Simulation summary

We ran PET-OMAD-S (machine-learned potential) on C2 Si1 W1 in R3m and found that its lowest zone-centre optic mode frequency (negative when imaginary) is 128.7 cm^-1.

We ran CHGNet 0.3.0 (machine-learned potential) on nickeline (NiAs) in P63/mmc and found that its lowest zone-centre optic mode frequency (negative when imaginary) is 47.96 cm^-1.

When wurtzite BP (pressurized to 3 GPa) is calculated with LDA, the lowest zone-centre optic mode frequency (negative when imaginary) is 212.2 cm^-1.

When Ti2NbCN2 in P3m1 is calculated with PBEsol, the lowest zone-centre optic mode frequency (negative when imaginary) is 159.4 cm^-1, the phonon-limited basal-plane resistivity at 300 K is 24.41 μΩ-cm, the ρ<sub>c</sub> (phonon-limited, 300 K) is 21.86 μΩ-cm, the EPC constant λ is 0.749 and the electron MFP at 300 K is 3.691 nm.

We ran Stillinger-Weber (force field) on Zn2HgSeTe2 in I-4m2 and found that its lowest zone-centre optic mode frequency (negative when imaginary) is 58.97 cm^-1.

We ran PBEsol on Ga2 Y1 in P6/mmm and found that its lowest zone-centre optic mode frequency (negative when imaginary) is 35.13 cm^-1.

When hexagonal close-packed Ag (pressurized to 1.5 GPa) is calculated with LDA, the lowest zone-centre optic mode frequency (negative when imaginary) is 84.72 cm^-1.

We ran PBEsol on α-quartz SiO<sub>2</sub> ((0001)-plane biaxial strain: +1%) and found that its lowest zone-centre optic mode frequency (negative when imaginary) is 115.3 cm^-1 and its 300 K lattice thermal conductivity (LTC) transverse to the c axis is 3.462 W m⁻¹ K⁻¹. Measurements on unstrained SiO2 (P3121) find a thermal conductivity of 6.4 W/(m K) (in the basal plane, 295 K, beam-offset square-pulsed source thermoreflectance).